Simulation summary

Task: estimate the DFT-r2SCAN result for Y2Zn3Sn intermetallic (Fmmm).
Answer: energy above the hull (EAH) 21 meV atom⁻¹, energy of cohesion 3.21 eV/atom, D(EF) 0.55 per eV per atom, band-structure Sommerfeld coefficient γ_band 7.74 mJ/(mol K²), density ρ 6.40 g/cc and DFT+SOC formation energy -0.554 eV/atom

Task: estimate the DFT-r2SCAN result for TaWMo intermetallic (I4mm).
Answer: energy above the hull (EAH) 7 meV atom⁻¹, energy of cohesion 7.34 eV/atom, D(EF) 0.36 per eV per atom, band-structure Sommerfeld coefficient γ_band 2.52 mJ/(mol K²), density ρ 15.56 g/cc and DFT+SOC formation energy -0.153 eV/atom

Task: estimate the DFT-r2SCAN result for La2MgIn8 intermetallic (P4/mmm).
Answer: energy above the hull (EAH) 25 meV atom⁻¹, energy of cohesion 3.05 eV/atom, D(EF) 0.42 per eV per atom, band-structure Sommerfeld coefficient γ_band 10.9 mJ/(mol K²) and density ρ 6.83 g/cc

Q: What does PBEsol+DMFT give for CoRhNiAg intermetallic (Cmm2)?
A: The linear specific heat coefficient γ is 105.48 mJ/(mol K²).

Task: estimate the r2SCAN+rVV10 result for La6Sn2TeSe3 (C2/m).
Answer: energy above the hull (EAH) 23 meV atom⁻¹, energy of cohesion 5.34 eV/atom, D(EF) 0.38 per eV per atom, band-structure Sommerfeld coefficient γ_band 10.9 mJ/(mol K²), density ρ 6.28 g/cc and DFT+SOC formation energy -1.763 eV/atom

Q: What does first-order quasi-harmonic phonons in HSE06 (with r2SCAN's k-mesh correction) give for GaSiPN4 (Cc)?
A: The KR (300 K, HSE06) is 214.3 GPa, the average linear CTE (300–1000 K, HSE06) is 3.0 ×10⁻⁶ K⁻¹, the orientationally averaged CLTE at T = 300 K calculated with HSE06 is 1.5 ×10⁻⁶ K⁻¹, the HSE06-calculated mean Grüneisen constant at 300 K is 0.46, the constant-pressure heat capacity Cp at 300 K (HSE06) is 99.4 J/(mol K) and the HSE06-calculated thermal pressure slope αV·KT at 300 K is 0.98 MPa/K.

Task: estimate the PBEsol+DMFT result for Fe3Al2 (Fdd2) (-1.6% biaxial strain in the (010) plane).
Answer: linear specific heat coefficient γ 51.65 mJ/(mol K²)

Q: What does DFT-r2SCAN give for AlTaO4 (I41/a)?
A: The molar heat capacity at constant volume at 50 K is 9.6 J/(mol K), the molar heat capacity at constant volume at 100 K is 32.4 J/(mol K), the molar heat capacity at constant volume at 200 K is 74.4 J/(mol K), the molar heat capacity at constant volume at 298 K is 101.4 J/(mol K), the molar heat capacity at constant volume at 600 K is 133.8 J/(mol K) and the molar heat capacity at constant volume at 1000 K is 143.4 J/(mol K).
When AlTaO4 (C2/m) is measured, the heat capacity is 97.08 J/(mol K) (polycrystal, 273 K, DSC).

Q: What does DFT-r2SCAN give for the tungsten molybdenum carbide WMoC (P2_1/c)?
A: The energy above the hull (EAH) is 44 meV atom⁻¹, the energy of cohesion is 7.15 eV/atom, the D(EF) is 0.50 per eV per atom, the band-structure Sommerfeld coefficient γ_band is 3.51 mJ/(mol K²), the density ρ is 13 g/cc and the DFT+SOC formation energy is -0.068 eV/atom.

Task: estimate the DFT-r2SCAN result for Y2GeO5 (yttrium oxyorthogermanate) (Pnma).
Answer: molar heat capacity at constant volume at 50 K 17.6 J/(mol K), molar heat capacity at constant volume at 100 K 58.4 J/(mol K), molar heat capacity at constant volume at 200 K 120.8 J/(mol K), molar heat capacity at constant volume at 298 K 152.0 J/(mol K), molar heat capacity at constant volume at 600 K 184.8 J/(mol K) and molar heat capacity at constant volume at 1000 K 193.6 J/(mol K)

Task: estimate the PBEsol+DMFT result for the (11-20) surface of strontium rhodium oxide SrRh2O6 (P-31m) (film thickness 7.8 Å).
Answer: linear specific heat coefficient γ 20.421 mJ/(mol K²)

Task: estimate the PET-OMAD-S (machine-learned potential) result for α-quartz silicon dioxide (SiO2) (P3_221).
Answer: frequency of the lowest Γ-point optical mode (negative values denote imaginary frequencies) 123.2 cm^-1, average linear CTE at 300 K 5.562 ×10⁻⁶ K⁻¹, linear thermal expansion coefficient perpendicular to the c axis at 300 K 4.613 ×10⁻⁶ K⁻¹, linear thermal expansion coefficient parallel to the c axis at 300 K 7.462 ×10⁻⁶ K⁻¹, Grüneisen parameter at 300 K 0.287 and molar heat capacity at constant pressure and 300 K 45.69 J/(mol K)
Experimentally, it has a linear thermal expansion coefficient of 14 10⁻⁶/K (quartz, quartz sand), a linear thermal expansion coefficient of 14 10⁻⁶/K (quartz, in the basal plane, typical value), a linear thermal expansion coefficient of 14 10⁻⁶/K (low quartz, along c, 273 to 833 K), a Grüneisen parameter of 0.668 (α-quartz, 293 K, from measured expansion, bulk modulus and heat capacity) and a heat capacity of 45 J/(mol K) (quartz, 298 K).